Within r²SCAN+rVV10, Al1 Cs1 P2 S4 Se3 [C2] is found to have a Vzz(Cs) of 7.08 ×10²¹ V/m², a quadrupole asymmetry parameter for cesium of 0.41, an unsigned quadrupole coupling constant (QCC) of Cs of 0.587 MHz, a highest-frequency Cs NQR line of 0.124 MHz, a Vzz(Al) of -0.73 ×10²¹ V/m² and a quadrupole asymmetry parameter for aluminum of 0.37.
Within r²SCAN+rVV10, C₇H₂NBr₂Cl [P2₁/m] is found to have a C 2p orbital occupancy per atom of 2.6, a barycentre of the filled part of the C 2p band referenced to the valence band edge Ev of -5.01 eV, a H 1s orbital occupancy per atom of 0.7, a barycentre of the filled part of the H 1s band referenced to the valence band edge Ev of -5.99 eV, a N 2p orbital occupancy per atom of 3.5 and a barycentre of the filled part of the N 2p band referenced to the valence band edge Ev of -3.09 eV.
a film of P3̄m1 Sb₂Te(0001) on P3̄m1 CaMg₂As₂(0001) was studied in r²SCAN+rVV10 (remark: this method failed a lab check: work of separation), where its work of interfacial separation equals 0.56 J/m².
Within r²SCAN shifted to the HSE06 gap, CaMgHgF6 [P42nm] is found to have a refractive index at 589 nm (E ⊥ c) of 1.51 and a real part of the refractive index for E ∥ c at 589 nm of 1.53.
strontium copper phosphide (SrCu₂P₂) [I4/mmm] was studied in r2SCAN, where its calculated density equals 5.53 g/cc, its crystal binding energy relative to isolated atoms equals 3.91 eV/atom and its DOS at the Fermi level equals 0.209 per eV per atom.
the Mo-Al compound Mo₃Al₅ [Fmm2] was studied in MACE-MPA-0 (machine-learned potential), where its lowest optical phonon frequency at Γ (imaginary shown as negative) equals 42.55 cm⁻¹.
the Ba-Au-Bi compound BaAu₄Bi₂ [I4/mmm] was studied in r²SCAN+rVV10, where its Bi 6p orbital occupancy per atom equals 3.4 and its occupied Bi 6p band center relative to the Fermi level equals -3.57 eV.
Within MS2, rock salt ZrN [Fm3̄m] is found to have a cell volume per atom of 12.0 A^3/atom. When it is measured, the volume is 11.99 Å³/atom (diffraction).
a film of I4/mmm TiGa₃(101) on Pbcn MgTe₂O₅(010) was studied in r²SCAN+rVV10, where its shortest interatomic distance across the interface equals 1.83 Å and its potential step due to the interface dipole equals -0.0120 eV.
Within PET-OMat-S (machine-learned potential), the (010) facet of thallium bismuth selenide (Tl₅BiSe₄) [C2/m] (8.6 Å film) is found to have a specific surface energy of 0.20 J/m².
beryllium manganese fluoride (Be₂MnF₆) [C2/c] was studied in r²SCAN+U shifted to the HSE06 gap, where its direct optical absorption onset E_onset at 1 μm⁻¹ equals 8.20 eV, its theoretical absorption onset relative to the band gap equals 2.04 eV, its direct optical absorption onset E_onset at 10 μm⁻¹ equals 9.84 eV, its linear absorption coefficient (direct transitions, 589 nm) equals 0.00 per μm and its maximum theoretical PV efficiency for a 0.5-micrometer-thick absorber (direct absorption only) equals 0.0 %.
the Sc-Mg-Ga compound Sc₃MgGa₂ [P4/mmm] was studied in PET-OMAD-S (machine-learned potential), where its lowest optical phonon frequency at Γ (imaginary shown as negative) equals 102.5 cm⁻¹.
Within r2SCAN, the Zr-Ni-Au-Al compound Zr₂NiAu₃Al₂ [P3m1] is found to have a mean atoms-in-molecules (AIM) charge on Zr of 1.75 e, a mean atoms-in-molecules (AIM) charge on Ni of -1.13 e, a mean atoms-in-molecules (AIM) charge on Au of -1.84 e and a mean atoms-in-molecules (AIM) charge on Al of 1.57 e.
Within r2SCAN, yttrium rhodium platinum germanide (Y₂RhPt₃Ge₄) [P4̄m2] is found to have a reflectivity at 450 nm of 42 %, a reflectivity at 550 nm of 50 %, a reflectivity at 633 nm of 56 % and a reflectivity at 650 nm of 57 %.
Within r2SCAN, molybdenum nitride (Mo₁₅N₁₆) [Cm] is found to have a g(EF) of 0.31 per eV per atom.
P-421c Pd4S(100) on Pnma Sb2S3(100) was studied in r²SCAN+rVV10 (remark: this method failed a lab check: work of separation), where its work of interfacial separation equals 1.52 J/m².